Calculated properties

| Crystal | Symmetry | Case | Method | Remark | Result | lab value |
|---|---|---|---|---|---|---|
| BeV2O6 | C2/c | - | HSE06 | - | theoretical Eg 4.08 eV | - |
| Zr2Zn3Al3 | Pmmm | -0.75% biaxial strain in the (100) plane | r2SCAN | - | atomic volume 16.4 Å^3/atom | - |
| tetragonal Ru2TaMg | P4/mmm, #123 | - | SevenNet-0 (machine-learned potential) | - | modulus of rigidity (Hill average) 32.80 GPa; Young's modulus E in the Hill approximation 89.69 GPa; elastic stiffness constant C11 223.5 GPa; elastic stiffness constant C12 110.6 GPa; elastic stiffness constant C13 93.22 GPa; elastic stiffness constant C33 98.53 GPa | - |
| monoclinic InAu3Ba3 | C2/m, #12 | - | r2SCAN | - | Ba-5d N(EF) per eV per Ba atom 0.71; Au-5d N(EF) per eV per Au atom 0.052; In-5s N(EF) per eV per In atom 0.053; In-5p N(EF) per eV per In atom 0.84 | - |
| tetradymite-type Sb2Te2Se | R-3m, #166 | - | optB88-vdW | - | lattice parameter a 4.258 Å; c 30.262 Å | a = 4.188, c = 29.937 Å (302 K, diffraction) |
| LaInPo2 | Amm2 | - | r2SCAN shifted to the HSE06 gap + spin-orbit coupling | - | theoretical onset energy in excess of the band gap Eg 0.09 eV; E_onset (direct absorption, α = 10/μm) 0.90 eV; absorption coefficient at 589 nm from direct transitions 49 per μm; ideal solar cell efficiency for a 0.5 μm thick absorber with direct absorption only 2.3 % | - |
| LaPdPtIn | P63mc | - | r2SCAN | - | modulus of rigidity 33.7 GPa; Young's modulus 90.8 GPa; Poisson ratio (ν) 0.35; calculated density 10.5 g/cm^3; modulus of hydrostatic compression 96.8 GPa; A^U 0.08 | - |
| cubic Mn3B7O13Br boracite | - | - | r2SCAN+U | has imaginary modes | min. phonon freq. (imag. as negative) -46 1/cm; phonon cutoff frequency 1270 1/cm | - |
| chalcopyrite GaAgS2 | - | uniaxial ε_[100] = +3%, ε⊥ = 0 | HSE06 | - | theoretical minimum direct energy gap 2.201 eV; ΔE vs. the undeformed cell 4.839 meV per atom; uniaxial stress σ (positive in tension) 2.499 GPa | unstrained GaAgS2 (chalcopyrite, I-42d): band gap = 2.68 eV |
| orthorhombic ZnZr | Pnma, #62 | - | r2SCAN | - | average Bader volume of Zr 17.3 Å³; average Bader volume of Zn 20.0 Å³ | - |
| orthorhombic ZrCoCuS4 | Imma, #74 | - | r2SCAN + spin-orbit coupling | The undoped crystal's own electrons and holes change the coefficient by 10 μV/K or more up to 10¹⁸ per cm³ at 300 K, up to 10²⁰ at 600 K and up to 10²⁰ at 900 K, and the second set's often at heavier doping and lower temperature too. Those values, of which some even have their sign reversed, hang on the gap, and on giving electrons and holes the same relaxation time. r2SCAN usually makes a gap too narrow | intrinsic σ/τ along the a axis at 300 K 0.014 ×10¹⁸ per Ω m s; intrinsic σ/τ along the a axis at 600 K 0.80 ×10¹⁸ per Ω m s; intrinsic σ/τ along the a axis at 900 K 3.9 ×10¹⁸ per Ω m s; ratio of b-axis electrical conductivity to relaxation time at 300 K without doping 0.010 ×10¹⁸ per Ω m s; ratio of b-axis electrical conductivity to relaxation time at 600 K without doping 0.60 ×10¹⁸ per Ω m s; ratio of b-axis electrical conductivity to relaxation time at 900 K without doping 2.9 ×10¹⁸ per Ω m s | - |
| FeZnSn2O6 | R3 | - | HSE06 | - | largest single-site spin moment (m_max) 3.743 μ_B | - |
| Mn2ZrCSi | Cmcm | no spin | PBEsol | - | DOS near EF (about ±0.4 eV) 0.860 states/eV per atom; ΔE vs. FM start 24.04 meV per Mn atom | - |
| NaNiH3 | Pm-3m | - | r2SCAN | - | main component Vzz of the EFG tensor at Na 0.00 ×10²¹ V/m²; main component Vzz of the EFG tensor at Ni 0.00 ×10²¹ V/m²; main component Vzz of the EFG tensor at H 0.89 ×10²¹ V/m²; hydrogen electric field gradient (EFG) asymmetry parameter 0.00; abs(CQ) for H 0.061 MHz; highest pure quadrupole resonance frequency of hydrogen 0.046 MHz | - |
| orthorhombic Sn2AlGaBa3 | Imm2, #44 | - | r2SCAN | metallic, and in good metals electrons carry most of the heat | Pugh ratio (K/G) 1.51; longitudinal sound velocity 3.57 km s⁻¹; speed of sound (transverse waves) 2.11 km s⁻¹; average sound velocity 2.34 km s⁻¹; TD 212 K; κ_min 0.40 W/m·K | - |
| tetragonal Ir5TaSc2B2 | P4/mbm, #127 | - | r2SCAN | - | g(EF) 0.28 per eV per atom | - |